Computed values

IrSbZr in No. 216 by r2SCAN → strongest Raman line 202 cm-1, strongest Raman line percent of area 78, strongest Raman line efficiency 4400 ×10⁻⁹ per cm per sr, total Raman efficiency 5600 ×10⁻⁹ per cm per sr, mean electronic permittivity 14.68
La₃N₃Ni₂Si₂ in No. 139 by r2SCAN → states at the Fermi level per eV per atom of its element (La 5d) 0.32, states at the Fermi level per eV per atom of its element (La 4f) 0.056, states at the Fermi level per eV per atom of its element (Ni 3d) 0.74, states at the Fermi level per eV per atom of its element (Si 3p) 0.30, states at the Fermi level per eV per atom of its element (N 2p) 0.086
Heusler Co₂MnSb by r2SCAN → density 9.18 g/cm³, energy above competing phases -22 meV/atom, cohesive energy 3.97 eV/atom, states at Fermi level 0.20 per eV per atom
L12 Fe₃Pt in No. 221 by rVV10 → spin moment of Fe 2.71 μB, spin moment of Pt 0.42 μB [measured: ordered moment = 2.7 μB (ordered fcc, for Fe), ordered moment = 0.5 μB (Cu3Au type, for Pt, 4.2 K, atomically ordered)]
GaSbSr in No. 62 by r²SCAN+rVV10 → energy of formation -0.79 eV per atom
CuMgRbS₂ in No. 67 by r²SCAN+rVV10 shifted to the HSE06 gap → refractive index at long wavelengths 2.04, electronic permittivity 4.17, refractive index at 589 nm 2.12, birefringence at long wavelengths 0.047, birefringence at 589 nm 0.058, Abbe number 19
MoNTi in No. 129 by HSE06 → density of states within about 0.4 eV of the Fermi level 0.409 states/eV per atom
Cu2MnSnS4 in Aem2, on the lattice of Cu2HgSnS4 by PBEsol → density of states within about 0.4 eV of the Fermi level 0.400 states/eV per atom, spin polarisation near the Fermi level 13.54 %, largest spin moment on one atom 3.819 μB [measured: unstrained Cu2MnSnS4 (I-42m): ordered moment = 4.28 μB (single crystal, for Mn, 2 K, single-crystal neutron diffraction)]
CrMo₂S₂Se₄ in No. 7, temperature: 300 K by r²SCAN+rVV10 → median free path (heat carriers) 130 nm, median speed (heat carriers) 3.0 km/s, median lifetime (heat carriers) 30 ps
Ir₄Mo₂Ni₃ in No. 12 by r2SCAN → plasma frequency 3.82 eV, rms Fermi velocity 2.75 ×10⁵ m/s, resistivity times mean free path 10.3 ×10⁻¹⁶ Ω m², lowest plasma frequency 3.67 eV, highest plasma frequency 4.06 eV, resistivity times mean free path along best axis 9.31 ×10⁻¹⁶ Ω m²
Cd₂O₃Zn in No. 44, temperature: 300 K by r2SCAN → cubic forces at classical thermal displacements percent of harmonic 24, four phonon percent of heat carrying phonons scattering 15, tunnelling percent of conductivity 2
LaZnZr2N4 in Cmcm by r2SCAN → absorption of a small sphere in water (400 to 700 nm) 5.2 μm²/μm³, absorption of a small sphere in water (700 to 1350 nm) 12 μm²/μm³
BaPd2P2 in I4/mmm by phonons alone in PBEsol, at 300 K → mean free path of electrons at 300 K 4.8 nm
YHfRhIr in F-43m by r2SCAN → absorption of a small sphere in water (400 to 700 nm) 21 μm²/μm³, absorption of a small sphere in water (700 to 1350 nm) 6.3 μm²/μm³
Fe₅W₃ in No. 123 by PBEsol+SOC → density of states within about 0.2 eV of the Fermi level 0.793 states/eV per atom, largest spin moment on one atom 2.075 μB, largest orbital moment on one atom, in size 0.103 μB
amorphous Si50K30Na10P10 oxide by r2SCAN (remark: a learned potential made the glass) → static dielectric constant 6.28
Hf₂N₂O in No. 1 by r²SCAN shifted to the HSE06 gap → refractive index at long wavelengths 2.48, electronic permittivity 6.14, refractive index at 589 nm 2.58, birefringence at long wavelengths 0.032, birefringence at 589 nm 0.037, Abbe number 20
Co₂LaZn₂ in No. 12 by r2SCAN → plasma frequency 2.87 eV, rms Fermi velocity 3.36 ×10⁵ m/s, resistivity times mean free path 21.5 ×10⁻¹⁶ Ω m², lowest plasma frequency 2.29 eV, highest plasma frequency 3.28 eV, resistivity times mean free path along best axis 17.2 ×10⁻¹⁶ Ω m²
Ir₃La₂P₄Zn in No. 115 by r2SCAN → density 10 g/cm³
CoGaHf in No. 189 by r2SCAN → bulk modulus 156 GPa
Al₅GeNi₄Ta₂ in No. 139 by PBEsol → longitudinal speed of sound in a polycrystal 5.734 km/s, transverse speed of sound in a polycrystal 3.047 km/s, elastic Debye temperature 428.1 K
tetragonal O₂Zr, -1% biaxial strain parallel to (100) by GW (G0W0@PBEsol) → calculated band gap 5.61 eV [measured: unstrained O2Zr (tetragonal, P42/nmc): band gap = 5.8 eV]
MnO₄Sr in No. 14 by HSE06 → electronic permittivity 3.50, refractive index 1.87, birefringence 0.133, reflectance below the gap 0.092, electronic polarisability 9.27 Å³ per formula unit
Ca₅MgZn₂ in No. 140 by r2SCAN → calculated band gap 0.00 eV